## RaMn2As2 (I4/mmm)
r²SCAN results
average on-site plus induced spin moment μs per Mn: 4.49 μB

## Fe5ZnN2 (Cmmm), double counting: fixed, bands: r2scan, kelvin: 600
r²SCAN+DMFT at 600 K with a fixed double counting results
smaller of the magnetic-ion shares of the valence and conduction band edge states in DMFT, taken as 0 when no gap exists or a wide band sets it: 0.00 %

## Sm11Ni4In9 (Cmmm)
r²SCAN results
number of electrons in occupied 5d states per Sm atom: 2.2
occupied Sm 5d band center relative to the Fermi level: -1.95 eV
number of electrons in occupied 3d states per Ni atom: 8.9
occupied Ni 3d band center relative to the Fermi level: -1.88 eV
number of electrons in occupied 5s states per In atom: 1.1
occupied In 5s band center relative to the Fermi level: -5.75 eV

## Y3FeGe3 (C2/m)
r²SCAN results
V/N: 21.1 A^3/atom

## FeInAlP3O12 (R3c), temperature: 300
Boltzmann equation in PET-OMat, on a structure that the potential relaxed and DFT didn't results
relative weight of the Wigner coherence term in κ_lat at 300 K (BTE with an ML interatomic potential): 16.25 %
4-phonon scattering normalised by total scattering for heat-transporting modes at 300 K (phonon Boltzmann equation, MLFF): 9.3 %
phonon mean free path at which the normalized cumulative κL reaches 0.5 (BTE with an MLFF, T = 300 K): 62.9 nm
300 K lattice thermal conductivity (LTC) along a from the Peierls–Boltzmann equation using a machine-learned potential: 3.37 W m⁻¹ K⁻¹
lattice thermal conductivity κb at 300 K from BTE calculations with an ML potential: 3.37 W m⁻¹ K⁻¹
c-axis lattice thermal conductivity at 300 K from the Boltzmann transport equation with a machine-learned potential: 3.82 W m⁻¹ K⁻¹

## Al4GeO8 (C2/m), interstitial copper atom (Cu_i)
r²SCAN, against HSE06's band edges results
depth of the donor charge transition level from the CBM: 1.33 eV
energy of the defect's acceptor level (E_VBM = 0): 4.62 eV
ionisation energy of the defect's deepest level with respect to the closer band edge: 1.66 eV

## amorphous SiO2–K2O–B2O3–Na2O (66.7 mol% SiO2, 20 mol% K2O, 8.7 mol% B2O3, 4.7 mol% Na2O)
r²SCAN+rVV10 results
remark: a learned potential made the glass; the cells have voids
ion-clamped dielectric constant: 2.20
zero-frequency dielectric constant: 5.56

## Ti5TaIn2 (I4/mmm)
r²SCAN results
nearest-neighbour bond length d(Ti–Ta): 2.81 angstrom
nearest-neighbour spacing d(Ti–Ti): 2.81 angstrom
nearest-neighbour bond length d(Ti–In): 2.94 angstrom

## YMnInSe3 (P2_1/m), absolute temperature 300 K
r²SCAN+rVV10 results
cubic-to-harmonic force ratio in percent at classical thermal displacements: 23
percentage contribution of four-phonon processes to the scattering of heat-carrying phonons: 22
100 × κC/(κP + κC): 19

## zinc orthostannate (Zn2SnO4) (P4_122)
r²SCAN results
mean static relative permittivity εs: 10.6
mean polar optical phonon energy: 68 meV
⟨ħω_ph⟩: 42 meV

## vanadium monoxide (VO) (Pmmn)
r²SCAN+DMFT at 600 K with no U on the anions results
DMFT absorption onset (α = 5 μm⁻¹) in the insulating state: 2.4 eV
fraction of incident solar energy absorbed by the 200 nm insulating layer in DMFT: 25 %
DMFT-calculated linear absorption coefficient for 633 nm light: 1.0 per μm
DMFT reflectance at 633 nm: 20 %
Eg (paramagnetic, DMFT optics): 2.0 eV

## Fe7Al12 (P-1)
r²SCAN results
⟨V_Bader⟩(Fe): 21.0 Å3
⟨V_Bader⟩(Al): 9.2 Å3

## LaMgB5O10 (P21/c)
r²SCAN results
energy above the convex hull: 0.0 meV per atom
crystal binding energy relative to isolated atoms: 6.74 eV/atom
volumetric mass density: 3.94 g/cm3

## LaAu4InAl2 (R-3m)
r²SCAN results
formation energy: -0.56 eV/atom

## DyRu2BP (Cmcm)
GGA-PBEsol results
V/N: 14.6 A^3/atom

## N-niobia
HSE results
formation energy: -2.75 eV/atom
expt.: Nb2O5 (phase not stated): formation enthalpy = -2.872 eV/atom

## Mg8PtZn2 (C2/m)
r²SCAN results
Pt 5d PDOS at EF (states/eV/Pt atom): 0.097
Zn 3d PDOS at EF (states/eV/Zn atom): 0.003

## LaV3O9 (P2_1/m), vanadium interstitial
r²SCAN with HSE06 band edges results
remark: further charges may be stable
(+2/0) charge transition level above the VBM: 2.95 eV
(+2/0) charge transition level below the CBM: 1.25 eV

## ZrW6Mo5 (Immm)
r²SCAN results
optical dielectric constant (real part, 633 nm): -1.2
imaginary part of the dielectric constant at a wavelength of 633 nm: 26

## ZnBeSe2 (Pna2_1)
r²SCAN results
remark: signs depend on the cell's orientation
electronic part of the linear electro-optic coefficient r33: 1.55 pm/V
electronic part of the linear electro-optic coefficient r23: -0.64 pm/V
electronic part of the linear electro-optic coefficient r42: -0.63 pm/V
electronic part of the linear electro-optic coefficient r51: -0.53 pm/V
electronic part of the linear electro-optic coefficient r13: -0.55 pm/V

## Rb2Pt(OH)6 (P-3)
r²SCAN+rVV10 results
number of electrons in occupied 1s states per H atom: 0.3
band center ε_1s − E_VBM of occupied H states: -6.09 eV

## Th2H2TeS2 (R-3m)
r²SCAN+rVV10 results
energy above the convex hull: 47 meV per atom
crystal binding energy relative to isolated atoms: 5.26 eV/atom
volumetric mass density: 7.20 g/cm3
heat of formation with spin-orbit effects included: -1.539 eV/atom

## Sc3AgO (Pm-3m)
r²SCAN results
Sc 3d PDOS at EF (states/eV/Sc atom): 0.93
Ag 4d PDOS at EF (states/eV/Ag atom): 0.064
O 2p PDOS at EF (states/eV/O atom): 0.005

## Ruddlesden-Popper Ba2ZrO4 (I4/mmm), zirconium interstitial (Zr_i)
DD-RSH-CAM results
(+4/+2) charge transition level above the VBM: 4.80 eV
(+4/+2) charge transition level below the CBM: 1.13 eV

## TiFe2Ga (Fm-3m), (110) surface, 8.1 Å film
PBEsol+DMFT results
theoretical bandgap energy: 0.00 eV

## Y3InC (Pm-3m), neutral vacant yttrium site (VY), in the yttrium-rich limit
r²SCAN results
formation energy before relaxation: 4.94 eV

## Sn4O7 (P4_2/m)
r²SCAN results
magnetization M: 0.00 Bohr magnetons per atom

## Zn4BeS5 (I-4m2)
r²SCAN results
largest linear electro-optic coefficient: 1.53 pm/V
maximum electro-optic figure of merit n³r: 18.9 pm/V
maximum electro-optic figure of merit n³r/ε (ε along the field): 2.24 pm/V

## La2NiSnO6 (P4/mmm), at p = 6 GPa
r²SCAN results
magnetization M: 0.20 Bohr magnetons per atom

## Mg2Rh2Si (P4/mbm)
r²SCAN results
theoretical bandgap energy: 0.00 eV

## PbGe3Se2Te2 (Fmm2)
HSE results
remark: doubtful: it includes the strain energy of another functional's geometry
formation energy: -0.15 eV/atom

## BiVO4 (Pbcn), at 300 K
r²SCAN results
lattice thermal conductivity κL: 1.3 W m⁻¹ K⁻¹
κ_lat without phonon-isotope scattering: 1.4 W m⁻¹ K⁻¹
phonon thermal conductivity for a grain size of 100 nm: 1.3 W m⁻¹ K⁻¹
phononic thermal diffusivity: 0.56 mm²/s
constant-volume heat capacity: 2.39 MJ/(m³ K)
specific-heat-weighted anharmonic phonon linewidth in percent of frequency: 5.7
expt.: BiVO4 (C2/c): thermal conductivity = 1.74 W/(m K) (polycrystal, 96% dense, 295 K, laser flash diffusivity with DSC heat capacity)